Computed values

Task: estimate the r²SCAN shifted to the HSE06 gap result for soddyite (U2SiO8·2H2O).
Answer: long-wavelength limit of the optical refractive index n_∞ 1.76, optical dielectric constant 3.10, index of refraction at 589 nm 1.80, birefringence in the long-wavelength limit 0.155, birefringence (λ = 589 nm) 0.155 and constringence 28

Task: estimate the r²SCAN+rVV10 shifted to the HSE06 gap result for Sr2(O2)Br3 (C2/m).
Answer: long-wavelength limit of the optical refractive index n_∞ 1.72, optical dielectric constant 2.97, index of refraction at 589 nm 1.75, birefringence in the long-wavelength limit 0.064, birefringence (λ = 589 nm) 0.073 and constringence 34

Task: estimate the r²SCAN shifted to the HSE06 gap result for Zn2Ti3O8 (#186).
Answer: long-wavelength limit of the optical refractive index n_∞ 2.20, optical dielectric constant 4.82, index of refraction at 589 nm 2.27, birefringence in the long-wavelength limit 0.197, birefringence (λ = 589 nm) 0.218 and constringence 22

Task: estimate the r²SCAN+U shifted to the HSE06 gap result for InWO4 (#65).
Answer: long-wavelength limit of the optical refractive index n_∞ 2.25, optical dielectric constant 5.08, index of refraction at 589 nm 2.40, birefringence in the long-wavelength limit 0.279, birefringence (λ = 589 nm) 0.358 and direct absorption onset at α = 1 μm⁻¹ 2.24 eV

Task: estimate the r²SCAN shifted to the HSE06 gap result for Rb2KGa3F12 (#166).
Answer: long-wavelength limit of the optical refractive index n_∞ 1.42, optical dielectric constant 2.01, index of refraction at 589 nm 1.42, birefringence in the long-wavelength limit 0.013, birefringence (λ = 589 nm) 0.013 and constringence 100

Task: estimate the r²SCAN+rVV10 shifted to the HSE06 gap result for C3H12BN (R3m).
Answer: long-wavelength limit of the optical refractive index n_∞ 1.55, optical dielectric constant 2.39, index of refraction at 589 nm 1.56, birefringence in the long-wavelength limit 0.014, birefringence (λ = 589 nm) 0.014 and constringence 66

Q: What does r²SCAN shifted to the HSE06 gap give for Sm3NiGaS7 (#173)?
A: The long-wavelength limit of the optical refractive index n_∞ is 2.49, the optical dielectric constant is 6.21, the index of refraction at 589 nm is 2.62, the birefringence in the long-wavelength limit is 0.035, the birefringence (λ = 589 nm) is 0.061 and the constringence is 14.

Q: What does r²SCAN+rVV10 shifted to the HSE06 gap give for KCrP2Se5S2 (#5)?
A: The long-wavelength limit of the optical refractive index n_∞ is 2.47, the optical dielectric constant is 6.12, the index of refraction at 589 nm is 2.70, the birefringence in the long-wavelength limit is 0.217, the birefringence (λ = 589 nm) is 0.324 and the direct absorption onset at α = 1 μm⁻¹ is 2.67 eV.

Q: What does r²SCAN+rVV10 shifted to the HSE06 gap give for Cs2BaPb2Se4 (#12)?
A: The long-wavelength limit of the optical refractive index n_∞ is 2.48, the optical dielectric constant is 6.17, the index of refraction at 589 nm is 2.84, the birefringence in the long-wavelength limit is 0.182, the birefringence (λ = 589 nm) is 0.383 and the direct absorption onset at α = 1 μm⁻¹ is 1.96 eV.

Task: estimate the r²SCAN shifted to the HSE06 gap result for mercury(II) tungstate (#15).
Answer: long-wavelength limit of the optical refractive index n_∞ 2.17, optical dielectric constant 4.72, index of refraction at 589 nm 2.24, birefringence in the long-wavelength limit 0.235, birefringence (λ = 589 nm) 0.265 and constringence 25

Q: What does r²SCAN shifted to the HSE06 gap give for LiAc2TcO6 (#14)?
A: The long-wavelength limit of the optical refractive index n_∞ is 2.44, the optical dielectric constant is 5.98, the birefringence in the long-wavelength limit is 0.307, the birefringence (λ = 589 nm) is 2.217, the direct absorption onset at α = 1 μm⁻¹ is 1.66 eV and the computed blueshift of the absorption onset from the bandgap is 0.07 eV.

Task: estimate the r²SCAN shifted to the HSE06 gap result for RbK2AmV2O8 (#164).
Answer: long-wavelength limit of the optical refractive index n_∞ 1.83, optical dielectric constant 3.35, index of refraction at 589 nm 1.88, birefringence in the long-wavelength limit 0.012, birefringence (λ = 589 nm) 0.006 and constringence 20

Task: estimate the r²SCAN+U shifted to the HSE06 gap result for SrZnV(PO4)2 (#2).
Answer: long-wavelength limit of the optical refractive index n_∞ 1.72, optical dielectric constant 2.95, index of refraction at 589 nm 1.73, birefringence in the long-wavelength limit 0.032, birefringence (λ = 589 nm) 0.034 and constringence 59

Task: estimate the r²SCAN+U shifted to the HSE06 gap result for Ca5Cr3O12Cl (#173).
Answer: long-wavelength limit of the optical refractive index n_∞ 1.90, optical dielectric constant 3.62, index of refraction at 589 nm 1.96, birefringence in the long-wavelength limit 0.009, birefringence (λ = 589 nm) 0.026 and direct absorption onset at α = 1 μm⁻¹ 2.40 eV

Task: estimate the r²SCAN+rVV10 shifted to the HSE06 gap result for YCuSnTe2Se (#63).
Answer: long-wavelength limit of the optical refractive index n_∞ 3.70, optical dielectric constant 13.7, index of refraction at 589 nm 5.21, birefringence in the long-wavelength limit 0.064, birefringence (λ = 589 nm) 0.459 and direct absorption onset at α = 1 μm⁻¹ 1.92 eV

Q: What does r²SCAN shifted to the HSE06 gap + spin-orbit coupling give for Sb2Te2S (Pnma)?
A: The long-wavelength limit of the optical refractive index n_∞ is 6.97, the optical dielectric constant is 48.5, the index of refraction at 589 nm is 3.65, the birefringence in the long-wavelength limit is 6.278, the birefringence (λ = 589 nm) is 3.070 and the direct absorption onset at α = 1 μm⁻¹ is 0.43 eV.

Q: What does r²SCAN+U shifted to the HSE06 gap give for nickel(II) chromate (#63)?
A: The long-wavelength limit of the optical refractive index n_∞ is 2.32, the optical dielectric constant is 5.40, the index of refraction at 589 nm is 2.47, the birefringence in the long-wavelength limit is 0.045, the birefringence (λ = 589 nm) is 0.074 and the constringence is 11.

Q: What does r²SCAN shifted to the HSE06 gap give for VPtSi (#62)?
A: The long-wavelength limit of the optical refractive index n_∞ is 5.86, the optical dielectric constant is 34.4, the index of refraction at 589 nm is 4.13, the birefringence in the long-wavelength limit is 0.233, the birefringence (λ = 589 nm) is 1.675 and the direct absorption onset at α = 1 μm⁻¹ is 0.50 eV.

Task: estimate the r²SCAN+rVV10 shifted to the HSE06 gap result for Gd6RhCl10 (#2).
Answer: long-wavelength limit of the optical refractive index n_∞ 2.74, optical dielectric constant 7.50, index of refraction at 589 nm 1.91, birefringence in the long-wavelength limit 0.420, birefringence (λ = 589 nm) 0.655 and direct absorption onset at α = 1 μm⁻¹ 0.66 eV

Task: estimate the r²SCAN shifted to the HSE06 gap result for LiSrBO3 (P21/c).
Answer: long-wavelength limit of the optical refractive index n_∞ 1.65, optical dielectric constant 2.73, index of refraction at 589 nm 1.67, birefringence in the long-wavelength limit 0.053, birefringence (λ = 589 nm) 0.056 and constringence 65

Q: What does r²SCAN+rVV10 shifted to the HSE06 gap give for Na3LiTh2Te6 (#12)?
A: The long-wavelength limit of the optical refractive index n_∞ is 2.62, the optical dielectric constant is 6.88, the index of refraction at 589 nm is 2.98, the birefringence in the long-wavelength limit is 0.145, the birefringence (λ = 589 nm) is 0.242 and the direct absorption onset at α = 1 μm⁻¹ is 2.60 eV.

Q: What does r²SCAN+U+rVV10 shifted to the HSE06 gap give for CsHgVBr6 (C2)?
A: The long-wavelength limit of the optical refractive index n_∞ is 1.88, the optical dielectric constant is 3.54, the index of refraction at 589 nm is 1.96, the birefringence in the long-wavelength limit is 0.087, the birefringence (λ = 589 nm) is 0.123 and the direct absorption onset at α = 1 μm⁻¹ is 2.61 eV.

Q: What does r²SCAN+rVV10 shifted to the HSE06 gap give for Mg3MnSe4 (#31)?
A: The long-wavelength limit of the optical refractive index n_∞ is 2.14, the optical dielectric constant is 4.58, the index of refraction at 589 nm is 2.23, the birefringence in the long-wavelength limit is 0.020, the birefringence (λ = 589 nm) is 0.027 and the constringence is 17.

Q: What does r²SCAN+U shifted to the HSE06 gap give for ZnMn2(PO4)2 (#15)?
A: The long-wavelength limit of the optical refractive index n_∞ is 1.72, the optical dielectric constant is 2.96, the index of refraction at 589 nm is 1.74, the birefringence in the long-wavelength limit is 0.006, the birefringence (λ = 589 nm) is 0.006 and the constringence is 58.

Task: estimate the r²SCAN+rVV10 shifted to the HSE06 gap result for C22H30MnN12O8 (#2).
Answer: long-wavelength limit of the optical refractive index n_∞ 1.68, optical dielectric constant 2.83, index of refraction at 589 nm 1.71, birefringence in the long-wavelength limit 0.242, birefringence (λ = 589 nm) 0.258 and constringence 35

Task: estimate the r²SCAN+rVV10 shifted to the HSE06 gap result for Li2HgGeSe4 (#121).
Answer: long-wavelength limit of the optical refractive index n_∞ 2.54, optical dielectric constant 6.45, index of refraction at 589 nm 2.91, birefringence in the long-wavelength limit 0.086, birefringence (λ = 589 nm) 0.125 and direct absorption onset at α = 1 μm⁻¹ 1.98 eV

Q: What does r²SCAN+U shifted to the HSE06 gap give for MnReF6 (#148)?
A: The long-wavelength limit of the optical refractive index n_∞ is 1.58, the optical dielectric constant is 2.49, the index of refraction at 589 nm is 1.60, the birefringence in the long-wavelength limit is 0.015, the birefringence (λ = 589 nm) is 0.017 and the constringence is 42.

Task: estimate the r²SCAN shifted to the HSE06 gap result for hexagonal germanium oxide.
Answer: long-wavelength limit of the optical refractive index n_∞ 1.68, optical dielectric constant 2.82, index of refraction at 589 nm 1.70, birefringence in the long-wavelength limit 0.018, birefringence (λ = 589 nm) 0.018 and constringence 51
In experiments on it, the refractive index is 1.735 (quartz) and the size of the birefringence is 0.04 (hexagonal). In experiments on GeO2 (P42/mnm), the electronic permittivity is 4.4 (along c).

Q: What does r²SCAN shifted to the HSE06 gap give for Cu(HSeO3)2 (P21/c)?
A: The long-wavelength limit of the optical refractive index n_∞ is 1.77, the optical dielectric constant is 3.13, the index of refraction at 589 nm is 1.80, the birefringence in the long-wavelength limit is 0.127, the birefringence (λ = 589 nm) is 0.145 and the constringence is 35.

Task: estimate the r²SCAN shifted to the HSE06 gap result for PuTiO3Cl (C2/m).
Answer: long-wavelength limit of the optical refractive index n_∞ 2.14, optical dielectric constant 4.59, index of refraction at 589 nm 2.28, birefringence in the long-wavelength limit 0.078, birefringence (λ = 589 nm) 0.144 and direct absorption onset at α = 1 μm⁻¹ 2.57 eV

Task: estimate the r²SCAN+rVV10 shifted to the HSE06 gap result for C9H15N3O6S (#2).
Answer: long-wavelength limit of the optical refractive index n_∞ 1.77, optical dielectric constant 3.13, index of refraction at 589 nm 1.83, birefringence in the long-wavelength limit 0.302, birefringence (λ = 589 nm) 0.378 and constringence 14

Task: estimate the r²SCAN shifted to the HSE06 gap result for Ag2Ga2Se3S (#5).
Answer: long-wavelength limit of the optical refractive index n_∞ 2.61, optical dielectric constant 6.83, index of refraction at 589 nm 2.92, birefringence in the long-wavelength limit 0.061, birefringence (λ = 589 nm) 0.155 and direct absorption onset at α = 1 μm⁻¹ 1.81 eV